Simulation summary

HSE06 + spin-orbit coupling predicts that conduction-band electrons in CuZn$_{2}$GaTe$_{4}$ in I-42m has a Seebeck coefficient at 300 K (doping 1e+18 per cm³) of -399 μV/K, a Seebeck coefficient at 300 K (doping 1e+19 per cm³) of -210 μV/K, a Seebeck coefficient at 300 K (doping 1e+20 per cm³) of -77 μV/K and a Seebeck coefficient at 300 K (doping 1e+21 per cm³) of -33 μV/K.
r2SCAN meta-GGA gives Y$_{3}$NbO$_{7}$ in P-1 a formation energy of -3.64 eV/atom.
r2SCAN+U gives Ca$_{5}$MnO$_{6}$ in C2/m a mean on site force constant (Ca) of 159 N/m, a mean on site force constant (Mn) of 88 N/m and a mean on site force constant (O) of 123 N/m.
optB86b-vdW predicts that BeCd$_{2}$ZnS$_{4}$ in R3m has a hole mass (harmonic mean over directions) of 0.439 m_e.
r2SCAN meta-GGA predicts that Y4Hf2ZrO12 in P1 has a volume of 13.1 Å³/atom.
r2SCAN meta-GGA gives BaB$_{2}$C$_{2}$ in I4/mcm a vibrational free energy (50 K) of 105 meV/atom, a vibrational free energy (100 K) of 104 meV/atom, a vibrational free energy (200 K) of 96 meV/atom, a vibrational free energy (298 K) of 83 meV/atom, a vibrational free energy (600 K) of 16 meV/atom and a vibrational free energy (1000 K) of -122 meV/atom.
r2SCAN meta-GGA predicts that Sc$_{3}$ZnO in P6$_{3}$/m has a density of states within about 0.2 eV of the Fermi level of 1.032 states/eV per atom.
r2SCAN+rVV10 with HSE06 band edges gives P6$_{3}$/m Ba$_{4}$Ta$_{2}$O$_{9}$(0001) covered by Pm-3m LaB$_{6}$(111) (remark: this method failed a lab check: a barrier's change between two metals on one substrate) an electron barrier of 2.17 eV and a hole barrier of 3.43 eV.
r2SCAN shifted to the HSE06 gap predicts that BaGa$_{2}$Ge$_{2}$O$_{8}$ in C2/c has a refractive index at long wavelengths of 1.66, an electronic permittivity of 2.77, a refractive index at 589 nm of 1.68, a birefringence at long wavelengths of 0.030, a birefringence at 589 nm of 0.031 and a Abbe number of 49.
HSE06 hybrid DFT gives Li$_{2}$CaOTe in P4/mmm a computed smallest direct gap of 3.061 eV.
r2SCAN-L predicts that TiCoPtAl in F-43m has a reflectance at 589 nm of 53.95 %, a refractive index at 589 nm of 4.572, an extinction coefficient at 589 nm of 2.944, a refractive index at 193 nm of 2.008 and an extinction coefficient at 193 nm of 2.612.
r2SCAN linear response gives L12 MnPt3 in Pm-3m (transition: Curie) a mean-field Curie temperature by linear response of 461 K, a Curie-Weiss temperature by linear response of 461 K and a magnon bandwidth by linear response of 136 meV.
HSE06 hybrid DFT gives Ba3SrMg2Si4O14 in Cm (+1% uniaxial strain along [010]) a lattice constant a of 11.47 Å, a lattice constant b of 11.73 Å, a lattice constant c of 5.335 Å, a density of 4.092 g/cm³, a mean distance to the nearest neighbour of 1.822 Å and a shortest distance from Ba to its first shell of neighbours of 2.646 Å.
r2SCAN+rVV10 gives RbZnI3 in Cmc21 a mean Bader basin volume (Rb) of 32.9 Å³, a mean Bader basin volume (Zn) of 15.1 Å³ and a mean Bader basin volume (I) of 51.2 Å³.
r2SCAN+U predicts that Mn$_{6}$(PO$_{4}$)$_{4}$·H$_{2}$O in Cc has an electron effective mass of 0.50 m_e.
revPBE predicts that pyrochlore yttrium dititanate in Fd-3m has an elastic constant C33 of 320 GPa, an elastic constant C44 of 86.9 GPa and an elastic constant C66 of 86.9 GPa. Experiment gives it a C44 of 97.18 GPa (single crystal, resonant ultrasound spectroscopy).